DFT results

HSE06 gives Sc3IrO7 (C2221) a calculated bandgap energy of 1.61 eV. LDA gives MnPtNi2N (P4/mmm) a calculated bandgap energy of 0.00 eV. HSE06+D3 predicts that PtS2 (P-3m1) has a calculated bandgap energy of 0.70 eV. As measured, PtS2 (P-3m1) has a band gap of 0.95 eV (layer-type structure). HSE06 gives BeHg4S4Te (R3m) a calculated bandgap energy of 0.00 eV. HSE06 predicts that NaLiZrF6 (P312) (on the lattice of NaLiTiF6) has a calculated bandgap energy of 9.13 eV. HSE06 gives C19H15N3OS (P21) a calculated bandgap energy of 3.38 eV. HSE06 gives MgZnS2 (Pna21) a calculated bandgap energy of 4.03 eV. r2SCAN predicts that OsRuP4 (P2/m) has a calculated bandgap energy of 0.75 eV. HSE06 predicts that Rb3Cd2NiF9 (P-3m1) has a calculated bandgap energy of 5.24 eV. r2SCANh gives Bi7Cd16AlSb8O48 (R3) a calculated bandgap energy of 3.20 eV. r2SCAN predicts that Cu3ZnS4 (P-43m) has a calculated bandgap energy of 0.00 eV. HSE06 gives MoPt2Ge2Si (Pmc21) a calculated bandgap energy of 0.00 eV. HSE06 predicts that Sn3GeTe4 (R3m) has a calculated bandgap energy of 0.33 eV. r2SCAN+rVV10 predicts that Na2Pb3Br8 (C2/m) has a calculated bandgap energy of 3.36 eV. r2SCAN0 predicts that ZnCo2O4 (Fd-3m) has a calculated bandgap energy of 5.42 eV. When ZnCo2O4 (Fd-3m) is measured, the optical gap is 2.26 eV (film, optical transmission). HSE06 gives Yb3SiO (Pnma) a calculated bandgap energy of 0.00 eV. HSE06 predicts that Cd2Mg4S3Se3 (P3m1) has a calculated bandgap energy of 2.49 eV. HSE06 predicts that K2CeReO6 (P4mm) has a calculated bandgap energy of 1.32 eV. HSE06 predicts that C10H6Br2Cl2CuF2N2 (P21/c) has a calculated bandgap energy of 3.30 eV. r2SCAN gives YPd5S (P4/mmm) a calculated bandgap energy of 0.00 eV. r2SCAN+SOC gives Al3P2As (C222) a calculated bandgap energy of 1.65 eV. CAM-B3LYP predicts that NaAgCdSe2 (P3m1) has a calculated bandgap energy of 3.32 eV. r2SCAN predicts that Ba2Nb2TeO10 (Pbca) has a calculated bandgap energy of 3.87 eV. r2SCAN+rVV10 gives KTlI2 (R-3m) a calculated bandgap energy of 3.36 eV.